Calculated properties

According to PET-MAD-S 1.6 (machine-learned potential), ZnIrMg (space group Amm2, no. 38) has a lowest zone-centre optic mode frequency (negative when imaginary) of 64.38 cm-1.

At the r2SCAN level, TiAgAl (space group Cmcm) shows a CIE L* of 80, a colour parameter a* of -2, a yellowness (b*) of 2 and a CIELAB chroma C* of 2.

At the SevenNet-0 (machine-learned potential) level, InNaSeTe (space group I2₁2₁2₁, no. 24) (remark: doubtful: it relaxed to a cell whose proportions differ from the given one's by over 8%) shows a compression modulus of 22 GPa.

According to r2SCAN, Ag₄Ca₂Ba₃ (space group C2/m, no. 12) has an enthalpy of formation of -0.20 eV per atom.

According to PET-OMAD-S (machine-learned potential), Ta₂TiBaO₈ (space group P-3m1, no. 164) has a lowest zone-centre optic mode frequency (negative when imaginary) of -41.64 cm-1.

According to r2SCAN+rVV10, GaSr₃Na₃P₄ (space group P6₃mc, no. 186) has an ab-plane hole mass of 1.4 mₑ and a mh* (∥ c) of 0.34 mₑ.

At the r2SCAN level, WVO₄ (space group P2₁/m, no. 11) (4:4 superlattice) shows a magnetization M of 0.24 μ_B/atom.

According to r2SCAN+rVV10, Heusler Ni2MnSn (space group Fm-3m) has a cell parameter a of 5.996 Å. Measurements on Ni2MnSn (Fm-3m) find a = 6.048 Å (L2_1 (Heusler)).

According to r2SCAN, K2Zn(SeO3)2 (space group R-3m) (at 300 K) has a κ_lat (a axis) of 2.1 W/(m·K), a b-axis lattice thermal conductivity of 2.1 W/(m·K) and a lattice thermal conductivity along the c axis of 1.1 W/(m·K).

According to r2SCAN+rVV10, Sc2PdSb2 (space group R3m) has a shear elastic modulus of 42 GPa and an elastic modulus of 110 GPa.

At the r2SCAN level, CuPt-ordered AlInP₂ (P = 1.5 GPa) shows a lowest zone-centre optic mode frequency (negative when imaginary) of 80.50 cm-1, a directionally averaged lattice thermal conductivity κL at 300 K of 43.24 W/(m·K), a lattice contribution to the thermal conductivity normal to the c axis at 300 K of 49.04 W/(m·K), a lattice thermal conductivity κL along c at 300 K of 31.64 W/(m·K) and an average κL at 300 K (isotopically pure) of 43.44 W/(m·K).

According to r2SCAN, Y₁₅LuO₂₄ (space group C2, no. 5) has a largest phonon frequency in the Brillouin zone of 621 cm-1, a highest zone-center longitudinal optical phonon frequency of 621 cm-1, an average phonon frequency of 320 cm-1, a Debye temperature ΘD based on the mean phonon frequency ⟨ω⟩ of 614 K, a widest gap in the phonon density of states of 30 cm-1 and a ZPE of 59.5 meV atom⁻¹.

According to r2SCAN, RuCr₃N (space group Pm-3m, no. 221) has a mean atoms-in-molecules (AIM) basin volume for Cr of 10.1 Å^3, a mean atoms-in-molecules (AIM) basin volume for Ru of 19.8 Å^3 and a mean atoms-in-molecules (AIM) basin volume for N of 8.9 Å^3.

At the HSE06 level, AlB3P2Sb2 (space group Cmm2) shows a lowest zone-centre optic mode frequency (negative when imaginary) of 111.6 cm-1.

According to r2SCAN shifted to the HSE06 gap, RbKCu2F8 (space group I-4) has a refractive index for 589 nm light polarised normal to the c axis of 1.74 and an index of refraction along c at a wavelength of 589 nm of 1.40.

According to r2SCAN+rVV10, Hf₄GaSe₈ (space group R-3m, no. 166) has a mean atomic volume of 25.7 A^3/atom.

According to r2SCAN, W₂Ti₃O₁₂ (space group Pbcn, no. 60) has an E_coh (SOC) of 6.46 eV per atom.

According to r2SCAN, Na3PaTi2S6 (space group C2/m) has an average Bader charge of Na of 0.86 e, an average Bader charge of Pa of 2.23 e, an average Bader charge of Ti of 1.58 e and an average Bader charge of S of -1.33 e.

At the r2SCAN level, NH₄Sb₄F₁₃ (space group I-4, no. 82) shows a me* of 2.00 mₑ.

According to r2SCAN, Mo₂AlAgO₈ (space group C2/c, no. 15) has a 11 component of the elastic stiffness tensor in Voigt notation of 141 GPa, a 12 component of the elastic stiffness tensor in Voigt notation of 46.9 GPa, a 13 component of the elastic stiffness tensor in Voigt notation of 31.4 GPa, a 22 component of the elastic stiffness tensor in Voigt notation of 78.9 GPa, a 23 component of the elastic stiffness tensor in Voigt notation of 31.8 GPa and a 33 component of the elastic stiffness tensor in Voigt notation of 60.5 GPa.

At the LDA level, CaCo2SiGe (space group I4mm) shows an electronic density of states near the Fermi level (within about 0.4 eV) of 0.548 states/eV per atom.

At the r2SCAN+D4 level, 1T-chromium ditelluride shows a mean atomic volume of 26.1 A^3/atom.

According to r2SCAN+U, V₃SrTl₂F₁₂ (space group C2/m, no. 12) has an average Bader charge of Tl of 0.90 e, an average Bader charge of Sr of 1.75 e, an average Bader charge of V of 1.97 e and an average Bader charge of F of -0.79 e.

According to LDA, a free-standing 2D crystal of Ga₂TeSe (remark: doubtful) has a valence band maximum below the vacuum level of 5.30 eV.

At the r2SCAN level, TiIr₂Ge (space group I4/mmm, no. 139) shows a compression modulus of 255 GPa.

At the r2SCAN + spin-orbit coupling level, ZrTe₃ (zirconium tritelluride) (space group P2₁/m, no. 11) (remark: The undoped crystal's own electrons and holes change the coefficient by 10 μV/K or more up to 10²¹ per cm³ at 300 K, up to 10²¹ at 600 K and up to 10²¹ at 900 K, and the second set's often at heavier doping and lower temperature too. Those values, of which some even have their sign reversed, hang on the overlap, and on giving electrons and holes the same relaxation time. r2SCAN can close a real gap. HSE06 gives these bands no gap) shows an undoped electrical conductivity over relaxation time along the best-conducting direction at 300 K of 550 ×10¹⁸ per Ω m s, an undoped electrical conductivity over relaxation time along the best-conducting direction at 600 K of 550 ×10¹⁸ per Ω m s, an undoped electrical conductivity over relaxation time along the best-conducting direction at 900 K of 550 ×10¹⁸ per Ω m s, an undoped σ/τ along the second-best conducting axis at 300 K of 92 ×10¹⁸ per Ω m s, an undoped σ/τ along the second-best conducting axis at 600 K of 93 ×10¹⁸ per Ω m s and an undoped σ/τ along the second-best conducting axis at 900 K of 95 ×10¹⁸ per Ω m s.

According to r2SCAN+U, MgMn₂O₄ (magnesium manganite) (space group Imma, no. 74) has a compression modulus of 162 GPa. In the lab, MgMn2O4 (tetragonal spinel, I41/amd) shows a bulk modulus of 155.1 GPa (high-pressure synchrotron powder XRD).

According to r2SCAN, AuSrSi₃ (space group I4mm, no. 107) has an a-axis plasma energy of 6.0 eV and a plasma energy along the c axis of 2.5 eV.

According to r2SCAN+rVV10, SiS₂ (silicon disulfide) (space group P2₁/c, no. 14) (at a temperature of 600 K) has a κ_lat (a axis) of 0.77 W/(m·K), a b-axis lattice thermal conductivity of 2.3 W/(m·K) and a lattice thermal conductivity along the c axis of 3.8 W/(m·K).

At the r2SCAN level, In₃Au₃Sr (space group Pmmn, no. 59) shows a vF,rms of 0.79 ×10⁶ m/s, an electron–phonon coupling-weighted log-average phonon energy ħω_log of 7.3 meV, an Allen–Dynes root-mean-square phonon frequency ω2 of 9.7 meV, an electron-phonon coupling constant λ times mean square phonon energy of 41 meV², a phonon energy at 50% of the integrated e-ph coupling strength λ of 6.6 meV and an energy of the highest-frequency phonon mode of 20 meV.

At the r2SCAN+rVV10 level, amorphous Y68Hf32 oxide (remark: a learned potential made the glass) shows a material density of 6.565 g/cm^3, a Young's modulus E of 121.006 GPa, a mean coordination of the cations of 6.310, an average bond length of 2.237 Å and a formation energy per atom of -3.812 eV per atom.

According to SCAN+rVV10, Al₄InP₂As₃ (space group Cm, no. 8) (remark: doubtful) has a me* of 0.32 mₑ.